DFT results

1. BaAs in P-6m2, hexagonal: PET-OMAD-S (machine-learned potential) entropy at 298.15 K 92.00 J/(mol K)
2. La5AgAl4 in P4/mmm: r2SCAN energy above hull 69 meV/atom, cohesive energy 4.05 eV/atom, states at Fermi level 0.50 per eV per atom, unenhanced Sommerfeld coefficient 11.9 mJ/(mol K²), density 5.45 g/cm³
3. PdIr₃Zr₄ in Pm, monoclinic: r2SCAN energy above hull 4 meV/atom, cohesive energy 6.94 eV/atom, states at Fermi level 0.74 per eV per atom, unenhanced Sommerfeld coefficient 14.00 mJ/(mol K²), density 11.74 g/cm³, formation energy with spin-orbit coupling -0.905 eV/atom
4. GaTlSe₂ in I4/mcm, tetragonal: r²SCAN+rVV10, harmonic, at constant volume harmonic heat capacity at 298 K by r2SCAN 96.0 J/(mol K)
5. Zn₃Ca₂Ba in P4/mmm, tetragonal: r2SCAN energy above hull 53 meV/atom, cohesive energy 1.96 eV/atom, states at Fermi level 0.71 per eV per atom, unenhanced Sommerfeld coefficient 10.02 mJ/(mol K²), density 4.22 g/cm³
6. Ba3BiN in P63/mmc: r²SCAN, harmonic, at constant volume harmonic heat capacity at 298 K by r2SCAN 119.5 J/(mol K)
7. Zn₂Ni₂La in I4/mmm, tetragonal: r2SCAN energy above hull 64 meV/atom, cohesive energy 3.55 eV/atom, states at Fermi level 0.55 per eV per atom, unenhanced Sommerfeld coefficient 6.45 mJ/(mol K²), density 7.59 g/cm³
8. CuNiTiMg in F-43m, cubic: r2SCAN energy above hull 95 meV/atom, cohesive energy 3.90 eV/atom, states at Fermi level 0.79 per eV per atom, unenhanced Sommerfeld coefficient 7.48 mJ/(mol K²), density 5.83 g/cm³
9. NiO in P4₂/mmc, tetragonal: r2SCAN mean linear thermal expansion coefficient at 300 K 4.836 10⁻⁶/K, mean Grüneisen parameter at 300 K 0.970, heat capacity at constant pressure at 300 K 36.14 J/(mol K), entropy at 298.15 K 31.70 J/(mol K); vs experimental value: NiO (Fm-3m): linear thermal expansion coefficient = 14 10⁻⁶/K, heat capacity = 10.6 cal/(mol K) (298 K), standard entropy = 9.1 cal/(mol K) (298 K, nonstoichiometric compound); NiO (trigonal, R-3m): Grüneisen parameter = 1.391 (single crystal, 296 K, ultrasonic pulse)
10. RuHgCu₂Se₄ in P2₁, monoclinic: PET-MAD, harmonic, at constant volume, on a structure that the potential relaxed and DFT didn't harmonic heat capacity at 298 K by a learned potential 190.4 J/(mol K)
11. CoMoAs₂ in P6₃/mmc, hexagonal: r2SCAN energy above hull 11 meV/atom, cohesive energy 4.28 eV/atom, states at Fermi level 0.39 per eV per atom, unenhanced Sommerfeld coefficient 3.72 mJ/(mol K²), density 8.52 g/cm³
12. NiAs-type SnCu in P6₃/mmc, hexagonal: r2SCAN energy above hull 11 meV/atom, cohesive energy 3.57 eV/atom, states at Fermi level 0.31 per eV per atom, unenhanced Sommerfeld coefficient 1.46 mJ/(mol K²), density 8.14 g/cm³, formation energy with spin-orbit coupling 0.014 eV/atom
13. Sc10C3Bi4 in I4/mmm: r2SCAN energy above hull 0.0 meV/atom, cohesive energy 5.04 eV/atom, states at Fermi level 0.69 per eV per atom, unenhanced Sommerfeld coefficient 27.5 mJ/(mol K²), density 6.40 g/cm³, formation energy with spin-orbit coupling -0.768 eV/atom
14. IrLaSb in Pnma, orthorhombic: r2SCAN energy above hull 42 meV/atom, cohesive energy 5.52 eV/atom, states at Fermi level 0.57 per eV per atom, unenhanced Sommerfeld coefficient 4.02 mJ/(mol K²), density 10.73 g/cm³, formation energy with spin-orbit coupling -0.978 eV/atom
15. Pd₈Ti₂Sc in C2/m, monoclinic: r2SCAN energy above hull 72 meV/atom, cohesive energy 4.87 eV/atom, states at Fermi level 0.56 per eV per atom, unenhanced Sommerfeld coefficient 14.6 mJ/(mol K²), density 9.74 g/cm³
16. AlRu₂LaC in Cmcm, orthorhombic: r2SCAN energy above hull 39 meV/atom, cohesive energy 5.98 eV/atom, states at Fermi level 0.80 per eV per atom, unenhanced Sommerfeld coefficient 9.35 mJ/(mol K²), density 7.52 g/cm³
17. Cr₃GaMn₂S₈ in R-3m, rhombohedral: r2SCAN isochoric heat capacity (50 K) 50 J/(mol K), isochoric heat capacity (100 K) 154 J/(mol K), isochoric heat capacity (200 K) 272 J/(mol K), isochoric heat capacity (298 K) 309 J/(mol K), isochoric heat capacity (600 K) 339 J/(mol K), isochoric heat capacity (1000 K) 346 J/(mol K)
18. Au₃Zr₄ in I4/mmm, tetragonal: r2SCAN energy above hull 21 meV/atom, cohesive energy 5.23 eV/atom, states at Fermi level 0.45 per eV per atom, unenhanced Sommerfeld coefficient 7.35 mJ/(mol K²), density 11.08 g/cm³, formation energy with spin-orbit coupling -0.537 eV/atom
19. BeY₂O₄ in Pnma, orthorhombic: r2SCAN isochoric heat capacity (50 K) 16.1 J/(mol K), isochoric heat capacity (100 K) 47.6 J/(mol K), isochoric heat capacity (200 K) 98.7 J/(mol K), isochoric heat capacity (298 K) 126.7 J/(mol K), isochoric heat capacity (600 K) 158.2 J/(mol K), isochoric heat capacity (1000 K) 168.0 J/(mol K)
20. Co₃Mg₂Ge in P6₃/mmc, hexagonal: r2SCAN energy above hull 40 meV/atom, cohesive energy 3.72 eV/atom, states at Fermi level 0.66 per eV per atom, unenhanced Sommerfeld coefficient 9.42 mJ/(mol K²), density 5.99 g/cm³
21. Ni₆Y₁₂Sr in Im-3, cubic: r2SCAN energy above hull 76 meV/atom, cohesive energy 4.34 eV/atom, states at Fermi level 0.48 per eV per atom, unenhanced Sommerfeld coefficient 21.5 mJ/(mol K²), density 5.02 g/cm³
22. VCaKO₄ in Cmcm, orthorhombic: r2SCAN vibrational entropy (50 K) 11.2 J/(mol K), vibrational entropy (100 K) 42.7 J/(mol K), vibrational entropy (200 K) 106.4 J/(mol K), vibrational entropy (298 K) 156.8 J/(mol K), vibrational entropy (600 K) 261.1 J/(mol K), vibrational entropy (1000 K) 345.8 J/(mol K)
23. CdInPSe in R3m: r²SCAN+rVV10 bulk modulus at 300 K 61 GPa, heat capacity at constant pressure at 300 K 93.6 J/(mol K), specific heat at 300 K 0.277 J/(g K)
24. Ag₃Pd₂ in P4/mmm, tetragonal: r2SCAN energy above hull 39 meV/atom, cohesive energy 3.40 eV/atom, states at Fermi level 0.22 per eV per atom, unenhanced Sommerfeld coefficient 2.60 mJ/(mol K²), density 10.89 g/cm³
25. MgAg₂SiS₄ in I-42m, tetragonal: r2SCAN isochoric heat capacity (50 K) 57.6 J/(mol K), isochoric heat capacity (100 K) 103.2 J/(mol K), isochoric heat capacity (200 K) 156.0 J/(mol K), isochoric heat capacity (298 K) 176.0 J/(mol K), isochoric heat capacity (600 K) 192.8 J/(mol K), isochoric heat capacity (1000 K) 196.8 J/(mol K)
26. Ti2Fe2RhPtGa2 in P-4m2: r2SCAN energy above hull 52 meV/atom, cohesive energy 5.04 eV/atom, states at Fermi level 0.27 per eV per atom, unenhanced Sommerfeld coefficient 5.12 mJ/(mol K²), density 9.82 g/cm³, formation energy with spin-orbit coupling -0.600 eV/atom
27. Co2PtSiGe in Amm2: PBEsol+DMFT electronic heat capacity coefficient γ 19.335 mJ/(mol K²)
28. CaCo2Si2, (100) film, about 10 Å thick, with Ni for the outermost Co: PBEsol+DMFT electronic heat capacity coefficient γ 11.555 mJ/(mol K²)
29. NiLaO₃ in Imma, orthorhombic, shear strain of +1.5% between the [010] and [001] directions: PBEsol+DMFT electronic heat capacity coefficient γ 8.870 mJ/(mol K²); vs experimental value: NiLaO3 (R-3c): Sommerfeld coefficient = 11.7 mJ/(mol K²) (on a single crystal)
30. BaGeTeO₆ in P-6c2, hexagonal: r2SCAN vibrational entropy (50 K) 14.4 J/(mol K), vibrational entropy (100 K) 46.8 J/(mol K), vibrational entropy (200 K) 113.4 J/(mol K), vibrational entropy (298 K) 171.0 J/(mol K), vibrational entropy (600 K) 302.4 J/(mol K), vibrational entropy (1000 K) 411.3 J/(mol K)
31. RhCr in P4/mmm, tetragonal: PBEsol+DMFT electronic heat capacity coefficient γ 6.684 mJ/(mol K²)
32. BaPdRhO6 in P312: r2SCAN vibrational entropy (50 K) 21.6 J/(mol K), vibrational entropy (100 K) 57.6 J/(mol K), vibrational entropy (200 K) 128.7 J/(mol K), vibrational entropy (298 K) 190.8 J/(mol K), vibrational entropy (600 K) 325.8 J/(mol K), vibrational entropy (1000 K) 434.7 J/(mol K)